compound & symmetry & method & result & expt. \\
\hline
Pd$_{8}$ZnBi$_{2}$ & C2/m & r2SCAN & states at Fermi level with spin-orbit coupling 0.43 per eV per atom & - \\
C4H5N3O5 & P-1 & HSE06+D3 & volume 9.6 Å³ per atom & volume = 9.84 Å³/atom (170 K, diffraction) \\